Formula, Space group, System, expt., Theory, Remark, Result
LaFeRhGe2, I-4m2, "(101) slab, outermost layer La, subsurface Rh", -, r²SCAN, -, work function 2.15 eV
Y3ScO6, R-3, (21-34) surface, -, "band alignment (HSE06, as a correction to r2SCAN)", about 0.3 eV less on a face of like energy, barrier for holes from InP by HSE06 0.66 eV; limiting barrier from InP by HSE06 at the most stable face 0.66 eV
carbon, Fd-3m, using the r²SCAN-relaxed structure, "band gap = 5.5 eV (diamond, bulk)", HSE06 with spin-orbit coupling, -, computed band gap 5.30 eV
CrIrI6, C2, -, -, r2SCAN+U+rVV10, -, energy of formation -0.37 eV per atom
K2(O2)F2, P2_1/c, -, -, r2SCAN shifted to the HSE06 gap, -, refractive index at long wavelengths 1.36; electronic permittivity 1.86; refractive index at 589 nm 1.37; birefringence at long wavelengths 0.083; birefringence at 589 nm 0.083; Abbe number 66
rubidium germanium trichloride, R-3, -, RbGeCl3 (P21/m): volume = 30.86 Å³/atom (diffraction), HSE, doubtful: two programs disagree under PBEsol, volume 39.3 Å³ per atom
KGeSb, P3m1, -, -, HSE, -, computed smallest direct gap 0.605 eV; hole mass (harmonic mean over directions) 0.255 m_e
Sc2In2Se5S, Cm, -, -, HSE06+D3(BJ), -, computed band gap 1.68 eV